First-principles data

crystal, symmetry, case, functional, remark, result, lab value
La5OsS3Cl, R3m, -, r²SCAN, -, D_calc 6.34 g cm⁻³; energy relative to competing phases 63 meV/atom; E_coh 5.63 eV atom⁻¹; DOS at the Fermi level 0.49 per eV per atom, -
chromium(III) vanadate-III, -, -, r²SCAN, -, D_calc 4.04 g cm⁻³; energy relative to competing phases -4 meV/atom; E_coh 5.75 eV atom⁻¹, -
diamond-cubic germanium, -, (001)-plane biaxial strain: -0.75%, PBEsol, -, B0 71 GPa, "unstrained Ge (diamond, Fd-3m): bulk modulus 75 GPa (300 K)"
BaCuNbSe4 (barium copper niobium selenide), I-4, -, r²SCAN+rVV10, -, magnetization M 0.00 μB/atom, -
K4Nb(CN)8, I-4, -, r²SCAN, -, D_calc 1.91 g cm⁻³; energy relative to competing phases 208 meV/atom; E_coh 5.41 eV atom⁻¹, -
TaSnS2Se2, Pm, -, PBE+D3(BJ), -, density of states within about 0.2 eV of the Fermi energy 0.415 states/eV per atom, -
Sm2MgGe2, P4/mbm, -, PBE, 4f levels left out, calculated band gap 0.00 eV, -
Cs2MnF5 (cesium manganese fluoride), Cmc2_1, -, PBE+U, the magnetic order is undecided, magnetization M 0.50 μB/atom, -
PdBeAs (palladium beryllium arsenide), F-43m, -, linear response in PBEsol, -, electron-phonon coupling constant λ 1.00, -
Mn3Br5 (manganese bromide), P2_1/m, -, r²SCAN+U, -, calculated lowest direct bandgap 2.39 eV, -
Lu2HgF8 (lutetium mercury fluoride), Cmcm, -, HSE06, -, cell volume per atom 16.7 A^3/atom, -
Na4MoO4(SO4), F222, -, r²SCAN, -, D_calc 2.99 g cm⁻³; energy relative to competing phases 27 meV/atom; E_coh 4.62 eV atom⁻¹, -
elpasolite Cs2NaSbCl6, -, -, PBEsol, -, lowest optical-branch frequency at the BZ center (negative for an imaginary mode) -27.28 cm-1; average ε∞ 3.243; mean long-wavelength refractive index 1.801; birefringence (ne − no) 0.000, -
NiCo2TeO6, R3, -, r²SCAN+U, -, D_calc 6.22 g cm⁻³; energy relative to competing phases 1 meV/atom, -
BaLaGaO4, I4mm, -, r²SCAN, without LO-TO splitting, highest Γ-point phonon frequency 583 cm-1, -
AuCd-type MoPt, -, -, PBEsol, -, unit cell dimension a 4.455 Å; lattice constant b 2.718 Å; c lattice constant 4.913 Å; D_calc 16.25 g cm⁻³; ⟨dNN⟩ 2.718 Å, "a = 4.475, b = 2.729, c = 4.914 Å (on the paper's own axes); MoPt (phase not stated): density 15.7 g/cm³ (approximate)"